First-principles data

HSE predicts that cubic Rb2LiInF6 (Fm-3m, No. 225) has a calculated least direct gap of 7.85 eV and a calculated band gap with spin-orbit coupling of 7.83 eV.
r2SCAN+rVV10 predicts that La2ZnNiS5 (P4/ncc) has a calculated least direct gap of 1.35 eV.
HSE gives orthorhombic Ba2H3F (Pmc21, No. 26) a calculated least direct gap of 4.81 eV and a calculated band gap with spin-orbit coupling of 4.66 eV.
HSE gives CsMgPO4 (P21/c) a calculated least direct gap of 6.49 eV and a calculated band gap with spin-orbit coupling of 6.43 eV.
r2SCAN+rVV10 predicts that monoclinic KP2Po (P21/m, No. 11) has a calculated least direct gap of 1.26 eV and a calculated band gap with spin-orbit coupling of 0.66 eV.
GW (G0W0@r2SCAN) predicts that cubic Zn3BeSe4 (P-43m, No. 215) has a calculated least direct gap of 3.39 eV, a quasiparticle weight at valence top of 0.79, a quasiparticle weight at conduction bottom of 0.81, a calculated band gap with spin-orbit coupling of 3.27 eV and a calculated least direct gap with spin-orbit coupling of 3.27 eV.
HSE gives orthorhombic Rb2SiAs2 (Ibam, No. 72) a calculated least direct gap of 2.06 eV.
r2SCAN+rVV10 gives tetragonal RbKCdCl4 (I4mm, No. 107) a calculated least direct gap of 4.28 eV.
HSE predicts that rhombohedral EuPtH6 (R-3m, No. 166) has a calculated least direct gap of 1.77 eV.
HSE predicts that K2NiF4-type K2MnF4 has a calculated least direct gap of 4.96 eV.
HSE gives LiNb3O8 (P-421m) a calculated least direct gap of 3.59 eV and a calculated band gap with spin-orbit coupling of 3.59 eV. When LiNb3O8 (P21/c) is measured, the band gap is 3.89 eV (powder, optical absorption edge).
r²SCAN gives orthorhombic BaV(BF4)F6 (Pnma, No. 62) a calculated least direct gap of 3.30 eV.
HSE gives Li3Nd3Te2O12 (Ia-3d) (remark: 4f levels left out) a calculated least direct gap of 5.31 eV.
HSE predicts that Cs3LiCr2Br9 (P-3m1) has a calculated least direct gap of 0.47 eV.
HSE gives tetragonal Sr4Se3S (P4/mmm, No. 123) a calculated least direct gap of 3.10 eV, a calculated band gap with spin-orbit coupling of 2.96 eV and a calculated least direct gap with spin-orbit coupling of 2.96 eV.
HSE gives rhombohedral RbLaCo2Cl8 (R-3, No. 148) a calculated least direct gap of 4.40 eV.